| Compound | Space group | Case | Functional | Remark | Initial-state term of the binding energy shift ΔEB [eV] |
|---|---|---|---|---|---|
| C8H8CuN6O4 | P21/c | Cu 2p core level, reference: copper, in space group 225 | DFT (r2SCAN) | Divalent Cu's line probably comes out about 1.5 eV too low, so even the shift's sign may be wrong | 0.04 |
| CsCrCl3 (cesium chromium trichloride) | C2/c | Cr 2p core level, reference: chromium, in space group 229 | DFT (r2SCAN) | - | -1.84 |
| CePt3Al2 | P6/mmm | Ce 3d core level, reference: α-cerium, in space group 225 | DFT (r2SCAN) | - | -1.45 |
| K3NpO2F5 | I4_1/a | Np 4f core level, reference: NpN without moments, in space group 225 | DFT (r2SCAN) | - | 0.42 |
| BiMnVO5 | P-1 | Mn 2p core level, reference: ferromagnetic MnP, in space group 62 | DFT (r2SCAN) | - | -2.04 |